{"formula": "NaAuI2", "sg": "R-3m", "xc": "r²SCAN+rVV10", "computed Eg [eV]": 2.8}
{"formula": "monoclinic TlAsS2", "sg": "P21/c", "xc": "HSE06", "computed Eg [eV]": 2.2, "measured": "band gap = 1.8 eV (lorandite)"}
{"formula": "tetragonal silver oxide Ag4O3", "sg": "I41/amd", "xc": "HSE06", "computed Eg [eV]": 1.2}
{"formula": "ilmenite LiNbO3", "xc": "optB86b-vdW", "computed Eg [eV]": 3.9, "measured": "LiNbO3 (R3c): optical gap = 3.79 eV"}
{"formula": "tetragonal magnesium cadmium zinc sulfide Mg2CdZn2S5", "sg": "I-4m2", "case": "+3% biaxial strain in (001), no Poisson relaxation", "xc": "r²SCAN+D4", "computed Eg [eV]": 2.6}
{"formula": "hexagonal titanium rhodium phosphide TiRhP", "sg": "P-62m", "xc": "HSEsol", "computed Eg [eV]": 0.0}
{"formula": "TlLa4Cl5", "sg": "C2/m", "xc": "HSE06", "computed Eg [eV]": 0.0}
{"formula": "Rb2CuAgZn2Se4", "sg": "C2/m", "case": "-0.8% uniaxial strain along [100]", "xc": "LDA", "computed Eg [eV]": 1.5}
{"formula": "rhombohedral TmOCl", "sg": "R-3m", "xc": "HSE06", "remark": "4f levels left out", "computed Eg [eV]": 6.0}
{"formula": "hexagonal YPtSn intermetallic", "sg": "P63mc", "xc": "HSE06", "computed Eg [eV]": 0.0}
{"formula": "Chevrel-phase MnMo6Se8", "sg": "R-3", "xc": "HSE06", "computed Eg [eV]": 0.0}
{"formula": "orthorhombic lithium palladium bromide Li2PdBr4", "sg": "Cmce", "xc": "HSE06", "computed Eg [eV]": 2.3}
{"formula": "tetragonal Nb2AlMo intermetallic", "sg": "P4/mmm", "xc": "PBEsol", "computed Eg [eV]": 0.0}
{"formula": "Zr2GeC MAX phase", "sg": "P63/mmc", "xc": "HSE06", "computed Eg [eV]": 0.0}
{"formula": "rhombohedral cadmium mercury sulfide CdHgS2", "sg": "R3m", "case": "(10-10) biaxial strain, ε = -0.75%", "xc": "ωB97X", "computed Eg [eV]": 5.4}
{"formula": "half-Heusler TaFeSb", "xc": "HSE06", "computed Eg [eV]": 1.6, "measured": "band gap = 0.53 eV (room-temperature FTIR reflectance)"}
{"formula": "orthorhombic cadmium selenide CdSe", "sg": "Pmmn", "case": "(100) slab, thickness t = 8.6 Å", "xc": "HISS", "computed Eg [eV]": 2.6, "measured": "bulk CdSe (hexagonal (α)): band gap = 1.7 eV (direct)"}
{"formula": "monoclinic strontium scandium oxide Sr2Sc2O5", "sg": "C2/m", "xc": "AM05", "computed Eg [eV]": 3.7}
{"formula": "Ag2CdSiTe2Se2", "sg": "C2", "xc": "HSE06", "computed Eg [eV]": 1.3}
{"formula": "cubic MgNbRuIn intermetallic", "sg": "F-43m", "xc": "r2SCAN", "computed Eg [eV]": 0.7}
{"formula": "monoclinic Sr2SbSnAs", "sg": "P21/m", "xc": "evGW@r²SCAN", "computed Eg [eV]": 1.0}
{"formula": "monoclinic strontium copper oxide Sr4CuO5", "sg": "C2/m", "xc": "r2SCAN", "computed Eg [eV]": 1.4}
{"formula": "monoclinic C5H8F4N2O", "sg": "C2/c", "xc": "TASK", "computed Eg [eV]": 5.6}
{"formula": "FrMoF6", "sg": "Immm", "xc": "HSE06", "computed Eg [eV]": 2.3}
{"formula": "triclinic C20H8F10O4", "sg": "P-1", "xc": "HSE06", "computed Eg [eV]": 3.2}
{"formula": "monoclinic MnSiO3", "sg": "C2/c", "xc": "GW (G0W0 from r²SCAN)", "computed Eg [eV]": 4.9}
{"formula": "cubic sodium cadmium fluoride NaCdF3", "sg": "Pm-3m", "xc": "HSE06", "computed Eg [eV]": 4.5}
{"formula": "monoclinic SnGeS3", "sg": "P21/c", "xc": "HSE06, corrected for spin-orbit coupling", "computed Eg [eV]": 2.5, "measured": "band gap = 2.23 eV"}
{"formula": "Rb3YI6", "sg": "R-3", "xc": "HSE06", "computed Eg [eV]": 4.6}
{"formula": "Ta3Nb7", "sg": "C2/m", "xc": "HISS", "computed Eg [eV]": 0.0}
{"formula": "rhombohedral lithium magnesium cadmium nitride Li2MgCdN2", "sg": "R3m", "case": "lattice fixed to that of Li2MgZnN2", "xc": "BEEF-vdW", "computed Eg [eV]": 1.0}
{"formula": "KTl3Cr2V2F12", "sg": "P-4m2", "xc": "r2SCAN", "computed Eg [eV]": 0.9}